{"formula": "SrPt3In2", "sg": "P6/mmm", "xc": "r²SCAN", "energy above hull [meV/atom]": 24, "cohesive energy [eV/atom]": 4.70, "states at Fermi level [per eV per atom]": 0.27, "unenhanced Sommerfeld coefficient [mJ/(mol K²)]": 3.84, "density [g/cm³]": 11.93, "formation energy with spin-orbit coupling [eV/atom]": -0.727}
{"formula": "Au2InSbSe4", "sg": "P1", "xc": "r2SCAN+rVV10", "vibrational entropy (50 K) [J/(mol K)]": 91.2, "vibrational entropy (100 K) [J/(mol K)]": 180.0, "vibrational entropy (200 K) [J/(mol K)]": 298.4, "vibrational entropy (298 K) [J/(mol K)]": 373.6, "vibrational entropy (600 K) [J/(mol K)]": 510.4, "vibrational entropy (1000 K) [J/(mol K)]": 612.0}
{"formula": "Ba6Mg7H26", "sg": "Immm", "xc": "r²SCAN", "vibrational entropy (50 K) [J/(mol K)]": 66, "vibrational entropy (100 K) [J/(mol K)]": 179, "vibrational entropy (200 K) [J/(mol K)]": 378, "vibrational entropy (298 K) [J/(mol K)]": 550, "vibrational entropy (600 K) [J/(mol K)]": 994, "vibrational entropy (1000 K) [J/(mol K)]": 1420}
{"formula": "Ba8PdPt3", "sg": "R-3m", "xc": "r2SCAN+rVV10", "energy above hull [meV/atom]": 1, "cohesive energy [eV/atom]": 3.99, "states at Fermi level [per eV per atom]": 0.44, "unenhanced Sommerfeld coefficient [mJ/(mol K²)]": 12.4, "density [g/cm³]": 5.57, "formation energy with spin-orbit coupling [eV/atom]": -0.568}
{"formula": "Au3La3Ni", "sg": "Imm2", "xc": "r²SCAN", "energy above hull [meV/atom]": 33, "cohesive energy [eV/atom]": 4.57, "states at Fermi level [per eV per atom]": 0.69, "unenhanced Sommerfeld coefficient [mJ/(mol K²)]": 11.48, "density [g/cm³]": 9.96, "formation energy with spin-orbit coupling [eV/atom]": -0.776}
{"formula": "Cr2FeGe", "sg": "Ama2", "xc": "r²SCAN", "energy above hull [meV/atom]": 123, "cohesive energy [eV/atom]": 3.79, "states at Fermi level [per eV per atom]": 0.54, "unenhanced Sommerfeld coefficient [mJ/(mol K²)]": 5.08, "density [g/cm³]": 7.29}
{"formula": "BPt8Si2", "sg": "C2/m", "xc": "r²SCAN", "energy above hull [meV/atom]": 60, "cohesive energy [eV/atom]": 6.01, "states at Fermi level [per eV per atom]": 0.33, "unenhanced Sommerfeld coefficient [mJ/(mol K²)]": 8.7, "density [g/cm³]": 16.23, "formation energy with spin-orbit coupling [eV/atom]": -0.429}
{"formula": "Ag2In2Sr", "sg": "C2/m", "xc": "r²SCAN", "energy above hull [meV/atom]": 47, "cohesive energy [eV/atom]": 2.79, "states at Fermi level [per eV per atom]": 0.36, "unenhanced Sommerfeld coefficient [mJ/(mol K²)]": 4.25, "density [g/cm³]": 6.84}
{"formula": "CoIrNb6", "sg": "I4/mmm", "xc": "PBEsol+DMFT", "electronic heat capacity coefficient γ [mJ/(mol K²)]": 23.112}
{"formula": "AlAs2Tl", "sg": "I-42d", "xc": "r2SCAN, harmonic, at constant volume", "harmonic heat capacity at 298 K by r2SCAN [J/(mol K)]": 92.4}
{"formula": "CrGeO6V", "sg": "P4_2nm", "xc": "r2SCAN+U", "vibrational entropy (50 K) [J/(mol K)]": 3.6, "vibrational entropy (100 K) [J/(mol K)]": 20.7, "vibrational entropy (200 K) [J/(mol K)]": 74.7, "vibrational entropy (298 K) [J/(mol K)]": 130.5, "vibrational entropy (600 K) [J/(mol K)]": 259.2, "vibrational entropy (1000 K) [J/(mol K)]": 367.2}
{"formula": "grattarolaite (Fe3O7P)", "xc": "harmonic phonons (r2SCAN, with PBEsol+U's Born charges)", "ratio of the lowest phonon gap's upper edge to its lower (1 if there is no gap) by r2SCAN": 1.17, "zero-point energy by r2SCAN [meV per atom]": 79.5, "vibrational entropy at 298 K by r2SCAN [J/(mol K)]": 194, "harmonic heat capacity at 298 K by r2SCAN [J/(mol K)]": 194, "measured": "standard entropy = 219.8 J/(mol K) (298.15 K, PPMS calorimetry)"}
{"formula": "amorphous Co0.4Fe0.29Ta0.05B0.26", "xc": "r²SCAN", "remark": "a learned potential made the glass", "vibrational entropy at 300 K [k_B per atom]": 2.90, "zero-point energy [meV/atom]": 51.5}
{"formula": "ErInRh", "sg": "P-62m", "xc": "r²SCAN", "energy above hull [meV/atom]": 7, "states at Fermi level [per eV per atom]": 0.57, "unenhanced Sommerfeld coefficient [mJ/(mol K²)]": 4.02, "density [g/cm³]": 10.35}
{"formula": "As4Cd2SiSn", "sg": "I-4", "xc": "PBEsol", "mean linear thermal expansion coefficient at 300 K [10⁻⁶/K]": 4.663, "mean Grüneisen parameter at 300 K": 0.565, "heat capacity at constant pressure at 300 K [J/(mol K)]": 186.88, "entropy at 298.15 K [J/(mol K)]": 297.44}
{"formula": "GeInO3", "sg": "P-31m", "xc": "a learned potential, harmonic, at constant volume, without any electrons' part, on a structure that the potential relaxed and DFT didn't", "harmonic heat capacity at 298 K by a learned potential [J/(mol K)]": 90.0}
{"formula": "CoRh2Sr2", "sg": "Immm", "xc": "PBEsol+DMFT", "electronic heat capacity coefficient γ [mJ/(mol K²)]": 103.30}
{"formula": "BPt2Ta", "sg": "P-3m1", "xc": "PET-MAD, harmonic, at constant volume, on a structure that the potential relaxed and DFT didn't", "harmonic heat capacity at 298 K by a learned potential [J/(mol K)]": 86.4}
{"formula": "Cr3VW2(110) surface", "sg": "P4/mmm", "case": "8.4-Å-thick slab", "xc": "PBEsol+DMFT", "electronic heat capacity coefficient γ [mJ/(mol K²)]": 15.954}
{"formula": "Ba3CuPtO6", "sg": "C2/c", "xc": "r²SCAN", "vibrational entropy (50 K) [J/(mol K)]": 26, "vibrational entropy (100 K) [J/(mol K)]": 87, "vibrational entropy (200 K) [J/(mol K)]": 196, "vibrational entropy (298 K) [J/(mol K)]": 282, "vibrational entropy (600 K) [J/(mol K)]": 455, "vibrational entropy (1000 K) [J/(mol K)]": 591}
{"formula": "AlAuY", "sg": "Pnma", "xc": "r²SCAN", "energy above hull [meV/atom]": 0.0, "cohesive energy [eV/atom]": 4.60, "states at Fermi level [per eV per atom]": 0.51, "unenhanced Sommerfeld coefficient [mJ/(mol K²)]": 3.57, "density [g/cm³]": 8.35, "formation energy with spin-orbit coupling [eV/atom]": -0.922}
{"formula": "Cd3Ni2Zr", "sg": "P6/mmm", "xc": "PBEsol+DMFT", "electronic heat capacity coefficient γ [mJ/(mol K²)]": 13.596}
{"formula": "Er2Mg3Ru", "sg": "P4/mmm", "xc": "r²SCAN", "energy above hull [meV/atom]": 0.0, "states at Fermi level [per eV per atom]": 0.41, "unenhanced Sommerfeld coefficient [mJ/(mol K²)]": 5.82, "density [g/cm³]": 6.11}
{"formula": "amorphous silicon boron oxynitride (B/(Si+B) = 0.21, N/(N+O) = 0.24)", "xc": "r2SCAN+rVV10", "remark": "a learned potential made the glass; the cells have voids", "vibrational entropy at 300 K [k_B per atom]": 1.53, "zero-point energy [meV/atom]": 111}